In experiments on unstrained MoTe2 (P63/mmc), the volume is 24.96 Å³/atom (diffraction). Within r2SCAN+rVV10, 2H-MoTe2 (+0.75% biaxial strain parallel to (11-20)) is found to have a volume of 26 Å³ per atom.
ordered ScSe0.2S0.8 (R-3m, #166) was studied in r²SCAN, where its density equals 3.94 g/cm³, its energy above competing phases equals 33 meV/atom, its cohesive energy equals 5.50 eV/atom and its states at Fermi level equals 0.59 per eV per atom.
Within r²SCAN, MgGa2SiN4 (I-42m) (remark: signs depend on the cell's orientation) is found to have a second-harmonic coefficient (d14) of -3.39 pm/V.
Within HSE06, neutral zinc on the silicon site in SrCaZn2Si2 (P-3m1, #164) (pure-element reservoirs, 24-atom supercell) (remark: doubtful: it includes the strain energy of another functional's geometry) is found to have a formation energy of 1.3 eV.
Within r²SCAN, Pd2Te (Cmc21, #36) is found to have a bulk modulus of 119 GPa.
Within r2SCAN's bands fitted to HSE06's (with spin-orbit coupling), ordered Ge1.5Si0.5Te3 (R3, #146) (temperature: 600, bands: hse06, carriers: electrons, doping: 19) is found to have a band gap of the bands used, in HSE06 with spin-orbit coupling of 1.25 eV.
Ba2PdCu (R3m, #160) was studied in TASK, where its density of states within about 0.2 eV of the Fermi level equals 0.736 states/eV per atom.
a (101)-oriented Pd2OCl2 surface (I41/amd, #141) (outermost layer half a plane of Pd, subsurface Cl) was studied in r²SCAN, where its calculated gap at face equals 0.12 eV.
Interstitial H in HgBe4Te5 (P-4m2) was studied in r2SCAN+rVV10, against HSE06's band edges, where its defect's donor level, below the conduction-band bottom equals 1.29 eV, its defect's acceptor level, above the valence-band top equals 0.31 eV, its defect's deepest level, from the nearer band edge equals 0.31 eV and its formation energy of interstitial H⁺ at the valence-band top equals 1.27 eV.
C5H8O3S (P-1, #2) was studied in r2SCAN+rVV10, where its field gradient Vzz (S) equals -2.68 ×10²¹ V/m², its field gradient's asymmetry (S) equals 0.33, its quadrupole coupling size (S) equals 4.51 MHz and its highest NQR line (S) equals 2.29 MHz.
Within r2SCAN+rVV10, NaCuAu (Imma, #74) is found to have a density of 9.17 g/cm³, a cohesive energy of 3.19 eV/atom and a states at Fermi level of 0.244 per eV per atom.
C8H8Cl4N4Pt (Cmce) was studied in r2SCAN+rVV10, where its cohesive energy with spin-orbit coupling equals 4.57 eV/atom.
Experimentally, unstrained SiO2 (low-cristobalite, P41212) has a refractive index of 1.487 (at 589 nm, 298 K, synthetic, mean index, white light, immersion). Experimentally, unstrained SiO2 (α-quartz, P3121) has an exciton binding energy of 0.6 eV (single crystal, approximate, absorption edge minus first exciton peak). Within HSE06+BSE, α-cristobalite SiO2 (P41212) (+2% biaxial strain in the (110) plane) is found to have a binding energy of the lowest direct exciton of 1.361 eV and a refractive index at 589 nm with excitons of 1.532.
Within r2SCAN with HSE06 band edges, zinc on the arsenic site in CaZn2As2 (P-3m1, #164) is found to have an emission width at 300 K (electron capture at charge 0) of 0.26 eV.
Within r2SCAN+rVV10, TlYS2 (R-3m, #166) is found to have a volume of 26 Å³ per atom.
The Ga 2p3/2 core level of GaAlSb2 (P-4m2) was studied in HSE06, where its binding energy from the valence band top equals 1113.80 eV.
V3Mn8Al (P3m1, #156) was studied in r²SCAN, where its states at the Fermi level equals 0.76 per eV per atom.
Holes in AgSnF5 (C2/c) was studied in r2SCAN with spin–orbit coupling (remark: The holes are so heavy that they may hop rather than move in bands, which the calculation assumes), where its Seebeck coefficient at 600 K (doping 1e+18 per cm³) equals 862 μV/K, its Seebeck coefficient at 600 K (doping 1e+19 per cm³) equals 663 μV/K, its Seebeck coefficient at 600 K (doping 1e+20 per cm³) equals 465 μV/K and its Seebeck coefficient at 600 K (doping 1e+21 per cm³) equals 266 μV/K.
Fe4Ni15Ge (P4/mmm, #123) was studied in r²SCAN, where its electrons per atom (filled shells, Fe 3d) equals 6.6, its band centre from the Fermi level (filled shells, Fe 3d) equals -3.84 eV, its electrons per atom (filled shells, Ni 3d) equals 8.8, its band centre from the Fermi level (filled shells, Ni 3d) equals -2.44 eV, its electrons per atom (filled shells, Ge 4s) equals 1.5 and its band centre from the Fermi level (filled shells, Ge 4s) equals -9.95 eV.
FrAl5S8 (C2/m, #12) was studied in r²SCAN, where its field gradient Vzz (Fr) equals 18.0 ×10²¹ V/m² and its field gradient's asymmetry (Fr) equals 0.87.
NiPdBi2 (P-3m1, #164) was studied in r²SCAN, where its mean Bader basin volume (Ni) equals 14.0 Å³, its mean Bader basin volume (Pd) equals 19.6 Å³ and its mean Bader basin volume (Bi) equals 25.1 Å³.
Within r2SCAN with spin–orbit coupling, Cu2SiSeS2 (Imm2) (remark: The undoped crystal's own electrons and holes change the coefficient by 10 μV/K or more up to 10¹⁹ per cm³ at 600 K and up to 10²⁰ at 900 K, and the second set's often at heavier doping and lower temperature too. Those values, of which some even have their sign reversed, hang on the gap, and on giving electrons and holes the same relaxation time. r2SCAN usually makes a gap too narrow. HSE06 gives these bands a gap of 1.26 eV) is found to have a undoped conductivity over relaxation time (a, 300 K) of 0.00060 ×10¹⁸ per Ω m s, a undoped conductivity over relaxation time (a, 600 K) of 0.21 ×10¹⁸ per Ω m s, a undoped conductivity over relaxation time (a, 900 K) of 1.9 ×10¹⁸ per Ω m s, a undoped conductivity over relaxation time (b, 300 K) of 9.2e-05 ×10¹⁸ per Ω m s, a undoped conductivity over relaxation time (b, 600 K) of 0.026 ×10¹⁸ per Ω m s and a undoped conductivity over relaxation time (b, 900 K) of 0.20 ×10¹⁸ per Ω m s.
C6H6N2O2 (P21/c) was studied in r2SCAN+rVV10, where its nearest neighbours (H–N) equals 1.02 Å, its nearest neighbours (C–H) equals 1.08 Å, its nearest neighbours (C–O) equals 1.25 Å, its nearest neighbours (C–N) equals 1.32 Å and its nearest neighbours (C–C) equals 1.37 Å.
Cu2Ga2Al (Pmmn, #59) was studied in r²SCAN, where its states at the Fermi level equals 0.20 per eV per atom.
Within r²SCAN, monoclinic CaGe2O5 is found to have a highest polar longitudinal frequency of 852 cm-1.
Within HSE06, Na5NpO4 (C2/m, #12) is found to have a calculated least direct gap of 0.66 eV.
Within r2SCAN+rVV10, BaAu2GeSe2S2 (C2) is found to have a field gradient Vzz (Ba) of -7.16 ×10²¹ V/m², a field gradient's asymmetry (Ba) of 0.65, a quadrupole coupling size (Ba) of 40.8 MHz, a highest NQR line (Ba) of 21.8 MHz and a field gradient Vzz (Ge) of 1.02 ×10²¹ V/m².
Within optB88-vdW, AgAuN4Te2 (P-1, #2) (+1.5% [010] uniaxial strain) is found to have a lowest optical phonon at the zone centre (negative if imaginary) of 17.69 cm⁻¹.
K2ZrI6 (R-3, #148) was studied in r2SCAN+rVV10, where its quadrupole coupling size (Zr) equals 2.03 MHz, its highest NQR line (Zr) equals 0.608 MHz, its field gradient Vzz (I) equals 19.2 ×10²¹ V/m², its field gradient's asymmetry (I) equals 0.13, its quadrupole coupling size (I) equals 320 MHz and its highest NQR line (I) equals 95.6 MHz.
Mg3Au4Ge (R-3m, #166) was studied in r²SCAN, where its states at the Fermi level equals 0.29 per eV per atom.
An indium vacancy defect in AgInTe2 (I-42d, #122) (in the growth limit that most favours this defect) was studied in r2SCAN+rVV10 with HSE06 band edges (remark: further charges may be stable), where its formation energy with Fermi level in mid gap equals 1.63 eV.
Within r2SCAN+rVV10, HfNbPtS6 (P3m1, #156) is found to have a lowest optical phonon at the zone centre (negative if imaginary) of 23.07 cm⁻¹.